DFT results

We ran r2SCAN+rVV10 on rhombohedral sodium zinc phosphide Na4ZnP2 in R-3m and found that its magnetic moment is 0.0 μB per atom.

When Gd2O3 in R-3c is calculated with PBE, the calculated smallest direct gap is 3.51 eV. Measurements on Gd2O3 (C2/m) find an optical gap of 5.1 eV (roughly, at an unstated temperature, by electron energy-loss spectroscopy, on a thinned polycrystal).

When rhombohedral potassium lanthanum oxide KLaO2 in R-3m is calculated with r2SCAN, at 300 K with vibrations, the equilibrium volume at 300 K (r2SCAN + phonons) is 18.89 Å^3/atom. In experiments on KLaO2 (R-3m), the volume is 18.49 Å³/atom (diffraction).

When tetragonal La2Cr3Au9 intermetallic in P-4m2 is calculated with PBE, the site magnetic moment (max.) is 3.49 μ_B, the magnetisation μ_0M is 0.17 T, the absolute value of the spin polarization at E_F is 7 % and the energy gain of the FM state over the most stable alternative spin configuration is -243 meV per magnetic atom.

We ran PBEsol on 2H-SiC (applied [0001]–[11-20] shear of +1.5%) and found that its minimum optical phonon frequency ω_min at the Γ point (imaginary modes negative) is 255.7 cm-1, its average κ_L at 300 K is 481.8 W/mK, its 300 K lattice thermal conductivity (LTC) transverse to the c axis is 501.4 W/mK, its lattice thermal conductivity parallel to c (300 K) is 442.6 W/mK and its isotopically pure lattice thermal conductivity κ_pure at 300 K, averaged over x, y and z is 542.4 W/mK. Measurements on SiC (6H, P63mc) find a thermal conductivity of 4.9 W/(cm K) (single crystal, in the basal plane, 300 K, n-type, N impurity 1e17 per cm3, longitudinal heat flow). Measurements on unstrained SiC (4H, P63mc) find a thermal conductivity of 345 W/(m K) (single crystal, along c, 300 K, semi-insulating). Measurements on unstrained SiC (phase not stated) find a thermal conductivity of 4.9 W/(cm K) (substrate).

When triclinic lanthanum cobalt oxide LaCoO3 in P-1 is calculated with r2SCAN+U, the E_compound − E_competing phases is -30 meV/atom.

When orthorhombic potassium iron sulfide KFe2S3 in Cmcm is calculated with r2SCAN, the site magnetic moment (max.) is 3.07 μ_B and the magnetisation μ_0M is 0.00 T.

When tetragonal Sc2Cu4Si4H in P4mm (spin-paired calculation) is calculated with r2SCAN, the ρ is 5.17 g/cc, the cohesive energy per atom is 4.40 eV/atom and the DOS(E_F) is 0.229 per eV per atom.

When tetragonal Rb2MgSbI in P4/nmm is calculated with optB86b-vdW, the ρ is 3.76 g/cc and the E_compound − E_competing phases is 28 meV/atom.

We ran LDA on cubic zirconium niobium carbide Zr3NbC4 in Pm-3m and found that its volume per atom is 12 Å^3/atom.

We ran PBEsol on hexagonal close-packed Lu (uniaxial [0001] strain of +2%) and found that its minimum optical phonon frequency ω_min at the Γ point (imaginary modes negative) is 69.06 cm-1, its ρ_ab (phonon-limited, 300 K) is 58.77 uOhm cm, its 300 K lattice-scattering resistivity along c is 28.89 uOhm cm, its electron-phonon coupling constant λ is 0.611 and its conduction-electron mean free path at 300 K is 2.405 nm. When unstrained Lu (P63/mmc) is measured, the resistivity is 76.6 μΩ cm (in the basal plane, 295 K, handbook value), the resistivity is 34.7 μΩ cm (single crystal, along c, 298 K) and the electron–phonon coupling constant is 0.31.

When rhombohedral Ca2Cd2P2Te in R-3m is calculated with G0W0@r2SCAN (with r2SCAN's spin-orbit coupling added), the minimum vertical band gap from one-shot GW with spin-orbit coupling is 1.88 eV and the calculated difference between the direct and fundamental band gaps (G0W0+SOC) is 0.05 eV.

We ran PBEsol on tetragonal ordered CdS0.5Te0.5 in P-4m2 and found that its incompressibility is 50 GPa.

We ran r2SCAN on tetragonal barium silver germanide Ba2Ag3Ge5 in P42/mcm and found that its formation energy from the elements is -0.3 eV/atom.

When Y2SbI2 in P-3m1 is calculated with r2SCAN+rVV10, the ρ is 5.34 g/cc, the E_compound − E_competing phases is -61 meV/atom, the cohesive energy per atom is 4.38 eV/atom and the DOS(E_F) is 0.29 per eV per atom.

We ran PET-OMAD-S (machine-learned potential) on MgZnO2 in R-3m (-1.6% uniaxial strain along [1-100]) and found that its minimum optical phonon frequency ω_min at the Γ point (imaginary modes negative) is 163.9 cm-1.

We ran r2SCAN on hexagonal titanium indium boride TiInB in P63/mmc and found that its ρ is 6.60 g/cc, its E_compound − E_competing phases is 93 meV/atom, its cohesive energy per atom is 5.02 eV/atom and its DOS(E_F) is 0.52 per eV per atom.

When orthorhombic Tl2TeS2 in Cmc21 is calculated with HSE06 with spin-orbit coupling, the calculated E_gap is 0.7 eV.

We ran PBEsol on monoclinic SiO2 in Cc and found that its minimum optical phonon frequency ω_min at the Γ point (imaginary modes negative) is 39.66 cm-1.

We ran PBEsol on antifluorite K2S and found that its ρ is 1.870 g/cc, its average nearest-neighbour interatomic distance is 3.168 angstrom, its a is 7.316 angstrom and its average S-site bond length (8 nearest neighbors) is 3.168 angstrom. Measurements on K2S (Fm-3m) find a density of 1.805 g/cm³ (C1 (antifluorite)) and a = 7.391 Å (antifluorite).

We ran DD-r2SCANH with spin-orbit coupling on trigonal Pb3ScAl3O6(PO4)2 in P321 and found that its calculated E_gap is 5.8 eV.

When monoclinic cesium gallium selenide CsGaSe2 in C2/c is calculated with r2SCAN, the ρ is 4.28 g/cc, the E_compound − E_competing phases is 13 meV/atom and the cohesive energy per atom is 3.31 eV/atom.

We ran PBEsol on Mo2AsP in P-6m2 and found that its incompressibility is 219 GPa.

We ran r2SCAN+U on monoclinic lithium cobalt oxide Li5Co3O8 in C2/m and found that its formation energy from the elements is -1.7 eV/atom.

We ran PBE on orthorhombic EuP2N4 in Ama2 and found that its site magnetic moment (max.) is 6.66 μ_B, its magnetisation μ_0M is 0.94 T and its energy gain of the FM state over the most stable alternative spin configuration is 2 meV per magnetic atom.

We ran r2SCAN on tetragonal calcium manganese platinum germanide CaMnPtGe2 in P4/nmm and found that its site magnetic moment (max.) is 3.84 μ_B, its magnetisation μ_0M is 0.00 T, its absolute value of the spin polarization at E_F is 0.0 % and its energy gain of the FM state over the most stable alternative spin configuration is -153 meV per magnetic atom.

We ran r2SCAN on orthorhombic calcium copper oxide CaCu2O3 in Pmmn and found that its volume per atom is 12 Å^3/atom.

We ran r2SCAN on rhombohedral Y2Cu6Zn11 intermetallic in R-3m and found that its ρ is 7.63 g/cc, its E_compound − E_competing phases is 15 meV/atom, its cohesive energy per atom is 2.76 eV/atom and its DOS(E_F) is 0.34 per eV per atom.

When ZrBeP in P4/nmm is calculated with PBEsol, the formation energy from the elements is -0.8 eV/atom.

We ran r2SCAN on CsAgFeF6 in C2/c and found that its ρ is 4.44 g/cc, its E_compound − E_competing phases is -1 meV/atom and its cohesive energy per atom is 3.83 eV/atom.

When orthorhombic Zr2HIBr5 in Amm2 is calculated with r2SCAN, the spin polarization of the current (negative for minority spin) is 0.0 %, the smallest principal plasma frequency is 0.08 eV, the largest principal component of the r2SCAN plasma frequency tensor is 3.20 eV, the product of bulk resistivity and electron mean free path is 80.4 10⁻¹⁶ Ω m², the product of bulk resistivity and mean free path along the most favourable axis is 26.9 10⁻¹⁶ Ω m² and the rms Fermi velocity is 5.60 10⁵ m/s.

We ran G0W0@r2SCAN on AlAsSe3 in Cmc21 (start: r²SCAN) and found that its smallest vertical quasi-particle gap at the G₀W₀ level with an r²SCAN reference is 2.19 eV and its ΔE_g (direct minus fundamental, G0W0 from r²SCAN) is 0.35 eV.